At the r2SCAN+U shifted to the HSE06 gap level, MgVSi2O6 in C2/c shows an onset of direct absorption at 1 per μm of 4.80 eV, a calculated onset above band gap of 1.70 eV, an onset of direct absorption at 10 per μm of 5.62 eV, a direct absorption at 589 nm of 0.00 per μm and an efficiency of an ideal solar cell 0.5 μm thick by direct absorption of 0.2 %.
According to DFT (r2SCAN), La2RhPt3Zn4 in P-4m2, #115 has an elastic constant (C11) of 147 GPa, an elastic constant (C12) of 86.9 GPa, an elastic constant (C13) of 111 GPa, an elastic constant (C33) of 158 GPa, an elastic constant (C44) of 16.5 GPa and an elastic constant (C66) of 23.2 GPa.
At the hybrid DFT (HSE06) level, Mn3CrO8 in R-3m, #166 shows a sizes of the largest moments within atomic spheres (Mn) of 2.70 μB and a sizes of the largest moments within atomic spheres (Cr) of 1.75 μB.
According to r2SCAN+U, xanthiosite (Ni3(AsO4)2) in P21/c has a gap slope with pressure of 8.0 meV/GPa, a calculated gap slope with log volume of -1.07 eV, a calculated least direct gap slope with log volume of -1.05 eV, a log moment slope with log volume of 0.03 and a hydrostatic bulk modulus of 134 GPa.
According to DFT (r2SCAN), a (010)-oriented surface of Ba8Bi4O17 in Cm, #8 has a surface energy of 0.7 J/m².
According to r2SCAN+rVV10, C23H14N2 in P21 has an energy above hull of 184 meV/atom, a cohesive energy of 5.59 eV/atom and a density of 1.46 g/cm³.
At the DFT (r2SCAN) level, ZrNbZn4 in F-43m, #216 shows a magnetic moment of 0.0 μB per atom.
According to DFT (r2SCAN), YRu2Zn2C in P4/mmm, #123 has an elastic constant (C11) of 378 GPa, an elastic constant (C12) of 101 GPa, an elastic constant (C13) of 95.8 GPa, an elastic constant (C33) of 243 GPa, an elastic constant (C44) of 64.0 GPa and an elastic constant (C66) of 107 GPa.
According to PBE0, N on O's site next to Ti on In's site in bixbyite In2O3 in Ia-3 (remark: N_O–Ti_In(+5) may not be converged) has a binding energy (positive if they attract) (N_O(+4) + Ti_In(+1) → N_O–Ti_In(+5)) of -1.16 eV.
According to DFT (r2SCAN), Y3AlVS7 in P6_3, #173 has a bulk over shear modulus of 1.63, a longitudinal sound speed of 5.59 km/s, a transverse sound speed of 3.25 km/s, a mean sound speed of 3.60 km/s, a Debye temperature of 391 K and a minimum lattice thermal conductivity of 0.89 W/(m K).
At the DFT (r2SCAN) level, Cs4SiTe4 in P-43n, #218 shows a density of 4.00 g/cm³, an energy above competing phases of -22 meV/atom and a cohesive energy of 2.89 eV/atom.
According to DFT (r2SCAN), Rb2NaRhF6 in Fm-3m, #225 has an electron effective mass of 2.60 electron masses.
At the DFT (r2SCAN) level, amorphous Zr73Si27 (remark: a learned potential made the glass) shows a harmonic heat capacity (500 K) of 0.326 J/(g K) and a harmonic heat capacity (600 K) of 0.329 J/(g K).
At the r2SCAN+rVV10 level, C10H15Cl2CrO in P-1, #2 shows a hole mass (at 16° from [01−1]) of 25 m_e.
At the r2SCAN+rVV10 level, a (3-2-12)-oriented surface of PbSn3O8 in R-3, #148 shows a surface energy of 1.5 J/m².
According to DFT (r2SCAN), Mg3Pt4Sn in I4/mmm, #139 has a volume of 16 Å³ per atom.
According to r2SCAN+rVV10, Mn2CN2O2 in C2/m, #12 has a density of states within about 0.4 eV of the Fermi level of 0.349 states/eV per atom and a largest spin moment on one atom of 3.547 μB.
According to r2SCAN+rVV10, Rb5CuAs2 in P6_3/mmc, #194 (remark: without LO-TO splitting) has a highest zone-center phonon of 279 cm⁻¹.
According to DFT (r2SCAN), TiNb4Zn in P4/mmm, #123 has a width of hyperbolic range of 0.00 eV and a mean interband ε2 from 800 to 2500 nm of 55.
According to r2SCAN with HSE06 band edges, Ge(100) covered by Ta2C (remark: this method failed its lab check) has an electron barrier of 0.51 eV and a hole barrier of 0.14 eV.
According to hybrid DFT (HSE06), Li2MgH4 in Pbam, #55 has a calculated least direct gap of 5.20 eV and a calculated band gap with spin-orbit coupling of 4.57 eV.
At the B3LYP level, Li3N in P6/mmm shows a volume of 11 Å³ per atom. Experimentally, Li3N (P6/mmm) has a volume of 11.36 Å³/atom (diffraction).
At the hybrid DFT (HSE06) level, ordered Hg0.25Zn0.75Te in Pmm2, #25 shows a calculated band gap of 1.4 eV.
At the DFT (r2SCAN) level, the (011) surface of CoGe in Pnma (ending in Ge over Co) shows a calculated gap at face of 0.00 eV.
At the DFT (r2SCAN) level, Pt2Cu5Au2 in C2/m, #12 shows an elastic constant (C46) of -1.0 GPa.
At the DFT (r2SCAN) level, Na2Pt3O8 in C2/m shows a calculated least direct gap of 0.09 eV and a calculated band gap with spin-orbit coupling of 0.08 eV.
According to r2SCAN+rVV10, Ba2Ni2Ir in R-3m, #166 has a width of the hyperbolic range of photon energy of 0.07 eV, a chroma C* of 4, a lightness L* of 74, a redness a* of 3, a yellowness b* of -3 and a least plasma energy over polarisations of 1.49 eV.
According to DFT (r2SCAN), CrRh2Cu in Pmmm, #47 has a nearest neighbours (Rh–Cu) of 2.61 Å and a nearest neighbours (Cr–Rh) of 2.62 Å.
According to hybrid DFT (HSE06), CH3N5OZn in Pbcm, #57 has a calculated least direct gap of 4.89 eV and a calculated band gap with spin-orbit coupling of 4.89 eV.
At the r2SCAN + SOC level, BaSrZnP2 in Cmc2_1, #36 (remark: The undoped crystal's own electrons and holes change the coefficient by 10 μV/K or more up to 10¹⁸ per cm³ at 900 K, and the second set's often at heavier doping and lower temperature too. Those values hang on the gap, and on giving electrons and holes the same relaxation time. r2SCAN usually makes a gap too narrow. HSE06 gives these bands a gap of 1.28 eV) shows a undoped Seebeck coefficient with scattering by density of states (600 K) of -369 μV/K and a undoped Seebeck coefficient with scattering by density of states (900 K) of -336 μV/K.
According to GFN1-xTB (tight binding), beta-Ga2O3 in C2/m, #12 (-2.4% uniaxial strain along [100], other dimensions held) has an energy relative to the unstrained cell of 3.576 meV/atom and a uniaxial stress, positive in tension of -4.439 GPa.
According to DFT (r2SCAN), LaHfNbO6 in P-31c (+1% biaxial strain in the (0001) plane, other dimensions held) has a static dielectric constant of 34.